PET-OMat-S+D3(BJ) (machine-learned potential) gives SrCa<sub>2</sub>Se<sub>3</sub> (space group No. 164) a shear modulus (Hill average) of 32.51 GPa, a Young's modulus (Hill average) of 79.98 GPa, an elastic constant C11 of 89.57 GPa, an elastic constant C12 of 24.71 GPa, an elastic constant C13 of 33.33 GPa and an elastic constant C33 of 82.70 GPa.

DFT (PBEsol) gives InGa<sub>5</sub>As<sub>6</sub> (space group No. 146) a shear modulus (Hill average) of 38.70 GPa, a Young's modulus (Hill average) of 97.18 GPa, an elastic constant C11 of 123.3 GPa, an elastic constant C12 of 44.25 GPa and an elastic constant C13 of 29.35 GPa.

DFT-LDA gives CO<sub>2</sub> (carbon dioxide) (space group No. 64) (external pressure of 0.5 GPa) a shear modulus (Hill average) of 7.86 GPa, a Young's modulus (Hill average) of 20.80 GPa and a Poisson's ratio (Hill average) of 0.323. In the lab, CO2 (Pa-3) at ambient pressure shows a Poisson's ratio of 0.26 (80 K). In the lab, CO2 (solid, Pa-3) at ambient pressure shows a Young's modulus of 13.12 GPa (80 K).

MACE-MPA-0 (machine-learned potential) gives Ca<sub>5</sub>Ga (space group No. 123) a shear modulus (Hill average) of 13.27 GPa, a Young's modulus (Hill average) of 32.63 GPa, an elastic constant C11 of 44.04 GPa, an elastic constant C12 of 3.06 GPa, an elastic constant C13 of 14.79 GPa and an elastic constant C33 of 27.93 GPa.

MACE-MPA-0 (machine-learned potential) predicts that NiCu2Si (space group I4/mmm) has a shear modulus (Hill average) of 39.90 GPa, a Young's modulus (Hill average) of 110.8 GPa, an elastic constant C11 of 196.2 GPa, an elastic constant C12 of 187.5 GPa, an elastic constant C13 of 124.1 GPa and an elastic constant C33 of 232.4 GPa.

PET-OMat-S+D3(BJ) (machine-learned potential) gives KCaHgSb (space group P-43m) (on the lattice of KBaHgSb) a shear modulus (Hill average) of 11.79 GPa, a Young's modulus (Hill average) of 26.93 GPa, an elastic constant C11 of 35.03 GPa, an elastic constant C12 of 1.31 GPa, an elastic constant C44 of 9.24 GPa and a Poisson's ratio (Hill average) of 0.142.

r2SCAN meta-GGA gives LuFeNO (space group P4/mmm) (remark: doubtful) a shear modulus (Hill average) of 90.78 GPa, a Young's modulus (Hill average) of 230.6 GPa, an elastic constant C44 of 66.50 GPa, a Poisson's ratio (Hill average) of 0.270, a longitudinal speed of sound in a polycrystal of 5.608 km/s and a transverse speed of sound in a polycrystal of 3.147 km/s.

r2SCAN meta-GGA predicts that La<sub>2</sub>Zr<sub>2</sub>S<sub>7</sub> (space group No. 227) has a shear modulus (Hill average) of 34.50 GPa, a Young's modulus (Hill average) of 90.50 GPa, an elastic constant C11 of 131.8 GPa, an elastic constant C12 of 54.23 GPa and an elastic constant C44 of 31.92 GPa.

DFT (PBEsol) gives Rb<sub>2</sub>CdF<sub>2</sub>Br<sub>2</sub> (space group No. 139) a shear modulus (Hill average) of 10.49 GPa, a Young's modulus (Hill average) of 27.26 GPa, an elastic constant C11 of 50.55 GPa, an elastic constant C12 of 26.56 GPa and an elastic constant C13 of 7.50 GPa.

rVV10 gives C<sub>7</sub>H<sub>5</sub>P (space group No. 7) (lattice fixed to that of C<sub>7</sub>H<sub>5</sub>As) a shear modulus (Hill average) of 3.17 GPa, a Young's modulus (Hill average) of 8.25 GPa and a Poisson's ratio (Hill average) of 0.299.

PET-OMAD-S (machine-learned potential) predicts that Ca2ZnWO6 (space group Fm-3m) has a shear modulus (Hill average) of 50.51 GPa, a Young's modulus (Hill average) of 136.5 GPa, an elastic constant C11 of 248.2 GPa, an elastic constant C12 of 104.7 GPa, an elastic constant C44 of 39.79 GPa and a Poisson's ratio (Hill average) of 0.351.

MACE-MPA-0 (machine-learned potential) gives Mg<sub>5</sub>Sc<sub>3</sub> (space group No. 139) a shear modulus (Hill average) of 26.02 GPa, a Young's modulus (Hill average) of 66.09 GPa, an elastic constant C11 of 95.44 GPa, an elastic constant C12 of 9.05 GPa, an elastic constant C13 of 41.38 GPa and an elastic constant C33 of 57.03 GPa.

PET-OMat-S (machine-learned potential) predicts that TiPdCuIn (space group No. 216) has a shear modulus (Hill average) of 32.29 GPa, a Young's modulus (Hill average) of 89.29 GPa, an elastic constant C11 of 139.3 GPa, an elastic constant C12 of 120.5 GPa, an elastic constant C44 of 68.89 GPa and a Poisson's ratio (Hill average) of 0.383.

PET-OMat-S (machine-learned potential) gives Mg3Pt2In2 (space group R-3m) a shear modulus (Hill average) of 21.34 GPa, a Young's modulus (Hill average) of 59.05 GPa, an elastic constant C11 of 143.6 GPa, an elastic constant C12 of 110.2 GPa, an elastic constant C13 of 36.96 GPa and an elastic constant C33 of 127.9 GPa.

PET-OMat-S (machine-learned potential) predicts that Mg<sub>2</sub>PbSiSb<sub>4</sub> (space group No. 82) has a shear modulus (Hill average) of 14.88 GPa, a Young's modulus (Hill average) of 39.29 GPa, an elastic constant C11 of 48.91 GPa, an elastic constant C12 of 30.92 GPa, an elastic constant C13 of 29.96 GPa and an elastic constant C33 of 48.15 GPa.

PET-OMat-S (machine-learned potential) predicts that InGa<sub>3</sub>Sb<sub>2</sub>As<sub>2</sub> (space group No. 156) has a shear modulus (Hill average) of 28.10 GPa, a Young's modulus (Hill average) of 70.46 GPa, an elastic constant C11 of 87.47 GPa, an elastic constant C12 of 34.26 GPa, an elastic constant C13 of 19.95 GPa and an elastic constant C33 of 106.3 GPa.

PET-OMat-S (machine-learned potential) predicts that Ti3W2Zn (space group P4/mmm) has a shear modulus (Hill average) of 33.64 GPa, a Young's modulus (Hill average) of 93.41 GPa, an elastic constant C11 of 179.1 GPa, an elastic constant C12 of 138.1 GPa, an elastic constant C13 of 116.6 GPa and an elastic constant C33 of 160.9 GPa.

PET-OMAD-S (machine-learned potential) predicts that Ba<sub>2</sub>ZrPtO<sub>6</sub> (space group No. 225) has a shear modulus (Hill average) of 89.24 GPa, a Young's modulus (Hill average) of 227.7 GPa, an elastic constant C11 of 322.9 GPa, an elastic constant C12 of 92.49 GPa, an elastic constant C44 of 75.15 GPa and a Poisson's ratio (Hill average) of 0.276.

MACE-MPA-0 (machine-learned potential) gives CaPt<sub>3</sub>B (space group No. 187) a shear modulus (Hill average) of 44.58 GPa, a Young's modulus (Hill average) of 120.8 GPa, an elastic constant C11 of 273.9 GPa, an elastic constant C12 of 111.3 GPa, an elastic constant C13 of 93.00 GPa and an elastic constant C33 of 159.0 GPa.

PET-OMat-S (machine-learned potential) gives Na2ZnSnSe2S2 (space group C2) a shear modulus (Hill average) of 9.30 GPa, a Young's modulus (Hill average) of 25.51 GPa, a highest zone-centre vibration of the computed cell of 310.8 cm⁻¹, an energy of mixing from Na2ZnSnS4 and Na2ZnSnSe4 in the I-42m structure of 2.504 meV/atom, a Poisson's ratio (Hill average) of 0.372 and a longitudinal speed of sound in a polycrystal of 3.656 km/s.

DFT (PBEsol) predicts that rock-salt silver chloride (space group No. 225) has a shear modulus (Hill average) of 7.78 GPa, a Young's modulus (Hill average) of 22.33 GPa, an elastic constant C11 of 78.17 GPa, an elastic constant C12 of 46.75 GPa, an elastic constant C44 of 4.66 GPa and a Poisson's ratio (Hill average) of 0.435. Measurements on it find a shear modulus of 8.03 GPa (isotropic average of measured elastic constants), a Young's modulus of 20 GPa, a C11 of 59.85 GPa (NaCl type, single crystal, 300 K, adiabatic), a C12 of 36.2 GPa (single crystal, 293 K, ultrasonic), a C44 of 6.89 GPa (at a low temperature, from ultrasonic speeds of sound, on a single crystal) and a Poisson's ratio of 0.41 (cerargyrite).

MACE-MPA-0 (machine-learned potential) predicts that HgTl<sub>4</sub>P<sub>4</sub>Te (space group No. 160) has a shear modulus (Hill average) of 8.15 GPa, a Young's modulus (Hill average) of 23.15 GPa, an elastic constant C11 of 63.54 GPa, an elastic constant C12 of 40.83 GPa, an elastic constant C13 of 39.08 GPa and an elastic constant C33 of 72.27 GPa.

MACE-MPA-0 (machine-learned potential) predicts that NbVW<sub>2</sub> (space group No. 225) has a shear modulus (Hill average) of 82.05 GPa, a Young's modulus (Hill average) of 224.2 GPa, an elastic constant C11 of 464.2 GPa, an elastic constant C12 of 186.8 GPa, an elastic constant C44 of 56.91 GPa and a Poisson's ratio (Hill average) of 0.366.

GFN1-xTB (tight binding) gives HfTi<sub>3</sub>C<sub>2</sub>N<sub>2</sub> (space group No. 123) a shear modulus (Hill average) of 123.2 GPa, a Young's modulus (Hill average) of 312.7 GPa, an elastic constant C11 of 419.9 GPa, an elastic constant C12 of 108.1 GPa, an elastic constant C13 of 127.2 GPa and an elastic constant C33 of 468.8 GPa.

SevenNet-l3i5 (machine-learned potential) predicts that Rb2TeCl6 (space group I4/m) has a shear modulus (Hill average) of 2.52 GPa, a Young's modulus (Hill average) of 6.87 GPa, an elastic constant C11 of 13.75 GPa, an elastic constant C12 of 4.65 GPa, an elastic constant C13 of 6.31 GPa and an elastic constant C33 of 12.99 GPa.

PET-OMAD-S (machine-learned potential) predicts that scheelite-type strontium molybdate (space group No. 88) has a shear modulus (Hill average) of 32.41 GPa, a Young's modulus (Hill average) of 84.10 GPa, an elastic constant C11 of 116.0 GPa, an elastic constant C12 of 60.29 GPa, an elastic constant C13 of 43.89 GPa and an elastic constant C33 of 100.2 GPa. Measurements on SrMoO4 (I41/a) find a shear modulus of 36.37 GPa (298 K, Hill average from single-crystal elastic constants, ultrasonic pulse), a Young's modulus of 87 GPa, a C11 of 115.46 GPa (single crystal), a C12 of 62 GPa (ultrasound velocities), a C13 of 48 GPa (tetragonal, single crystal, 298 K) and a C33 of 104.19 GPa (single crystal).

PET-OMat-S (machine-learned potential) predicts that ZnHg<sub>2</sub>S<sub>3</sub> (space group No. 9) has a shear modulus (Hill average) of 20.97 GPa, a Young's modulus (Hill average) of 55.80 GPa, a Poisson's ratio (Hill average) of 0.330, a longitudinal speed of sound in a polycrystal of 3.605 km/s, a transverse speed of sound in a polycrystal of 1.815 km/s and an elastic Debye temperature of 208.7 K.

r2SCAN meta-GGA predicts that EuLiSF (space group No. 129) has a shear modulus (Hill average) of 36.24 GPa, a Young's modulus (Hill average) of 89.34 GPa, an elastic constant C11 of 116.0 GPa, an elastic constant C12 of 21.49 GPa, an elastic constant C13 of 36.39 GPa and an elastic constant C33 of 82.82 GPa.

PET-OMat-S (machine-learned potential) predicts that Zr<sub>5</sub>TaAu<sub>2</sub> (space group No. 115) has a shear modulus (Hill average) of 57.21 GPa, a Young's modulus (Hill average) of 148.7 GPa, an elastic constant C11 of 239.1 GPa, an elastic constant C12 of 62.84 GPa, an elastic constant C13 of 63.39 GPa and an elastic constant C33 of 254.6 GPa.

PET-OMat-S (machine-learned potential) predicts that Hf<sub>3</sub>Pt<sub>4</sub>Ge<sub>4</sub> (space group No. 71) has a shear modulus (Hill average) of 51.79 GPa, a Young's modulus (Hill average) of 140.8 GPa, a Poisson's ratio (Hill average) of 0.360, a longitudinal speed of sound in a polycrystal of 4.108 km/s, a transverse speed of sound in a polycrystal of 1.923 km/s and an elastic Debye temperature of 249.1 K.

PET-MAD-S 1.6 (machine-learned potential) gives In<sub>3</sub>BSbPAs<sub>2</sub> (space group No. 8) a shear modulus (Hill average) of 27.37 GPa, a Young's modulus (Hill average) of 71.38 GPa, a Poisson's ratio (Hill average) of 0.304, a Vickers hardness (empirical estimate) of 4.132 GPa, a longitudinal speed of sound in a polycrystal of 4.207 km/s and a transverse speed of sound in a polycrystal of 2.232 km/s.

DFT (PBEsol) predicts that CaZn<sub>3</sub>V<sub>2</sub>O<sub>8</sub> (space group No. 166) has a shear modulus (Hill average) of 51.83 GPa, a Young's modulus (Hill average) of 140.1 GPa, a highest zone-centre vibration of the computed cell of 696.6 cm⁻¹, a largest spin moment on one atom of 0.778 μB, an energy of mixing from Ca2VO4 and Zn2VO4 in the Fd-3m structure of 13.47 meV/atom and a Poisson's ratio (Hill average) of 0.351.